First-principles data

[r²SCAN] bismuth titanium niobate (Bi3TiNbO9) [P2_1]: Bi 6s orbital occupancy per atom = 1.8, mean energy of the filled bismuth 6s states measured from the valence band edge = -8.04 eV, Bi 6p orbital occupancy per atom = 1.3, mean energy of the filled bismuth 6p states measured from the valence band edge = -3.61 eV, Ti 3d orbital occupancy per atom = 2.0, mean energy of the filled titanium 3d states measured from the valence band edge = -3.13 eV
[r²SCAN] La2Pd4AuAs3 [P-4m2]: average Bader volume of La = 21.8 Å³, average Bader volume of Pd = 18.9 Å³, average Bader volume of Au = 21.3 Å³, average Bader volume of As = 19.8 Å³
[r²SCAN] La6IrPt3 [P2_1/c]: Drude plasma energy ħΩ_p = 1.68 eV, root-mean-square Fermi velocity = 1.97 ×10⁵ m/s, electrical resistivity times electron MFP = 38.1 ×10⁻¹⁶ Ω m², lowest Drude plasma frequency = 1.62 eV, maximum plasma frequency = 1.73 eV, ρ0λ along the best axis = 37.1 ×10⁻¹⁶ Ω m²
[r²SCAN+rVV10] PtGe2Te2S2 [C2/m]: average Bader volume of Pt = 20.6 Å³, average Bader volume of Ge = 16.7 Å³, average Bader volume of Te = 28.8 Å³, average Bader volume of S = 27.0 Å³
[r²SCAN+rVV10] MgGeP2(001) on a Sr3As4(110) substrate: shortest nearest-neighbor distance across the interface = 2.31 Å
[PBEsol+U] brannerite-type manganese metavanadate: ε∞ = 6.51, min. optical phonon freq. (Γ point) = 127 1/cm, highest Γ-point phonon frequency including LO–TO splitting = 923 1/cm, static birefringence = 2.00, frequency of the softest polar mode = 127 1/cm
[MACE-MPA-0 (machine-learned potential)] ZrAg2Au [I4/mmm]: lowest zone-center optical phonon frequency (negative if imaginary) = 95.70 1/cm
[r²SCAN+D3(BJ)] aluminium selenide (Al2Se3) [P3m1]: atomic volume = 23 A^3/atom [lab value: Al2Se3 (Cc): volume 24.63 Å³/atom (diffraction)]
[HSEsol] Ni3Sn4 [C2/m]: C33 = 200 GPa, C44 = 83.2 GPa, C66 = 58.7 GPa
[revTPSS] Ti2Ag3 [I4/mmm]: density of states N(E) averaged over approximately EF ± 0.2 eV = 0.795 states/eV per atom, spin polarisation in the vicinity of the Fermi level = 4.87 %, maximum spin magnetic moment on a single atom = 0.728 μ_B
[r²SCAN] LaYO2(O2) [Cm]: rms vibrational amplitude of lanthanum along a single axis at T = 298 K = 0.066 Å, rms vibrational amplitude of yttrium along a single axis at T = 298 K = 0.068 Å, rms vibrational amplitude of oxygen along a single axis at T = 298 K = 0.083 Å
[AM05] Zr4MoIr3 [I4/mmm]: density of states N(E) averaged over approximately EF ± 0.2 eV = 0.461 states/eV per atom